Task: estimate the r²SCAN+U result for CuCl2 in No. 122.
Answer: V/N 24.7 Å³/atom
Measurements on CuCl2 (C2/m) find a volume of 21.92 Å³/atom (diffraction).

Task: estimate the r²SCAN+U result for AgHf2VO7 in P-3 (no spin).
Answer: V/N 14.1 Å³/atom

Q: What does r²SCAN+rVV10 give for CsRb2Cu2Cl6 in C2/m?
A: The V/N is 31.8 Å³/atom.

Task: estimate the r²SCAN+rVV10 result for ScPuCl5 in No. 15.
Answer: V/N 26.5 Å³/atom